Simulation summary

## PdSeS [P212121]
QSGW results
minimum direct band gap (QSGW): 1.37 eV
measured: PdSeS (alloy, Pbca): band gap = 0.65 eV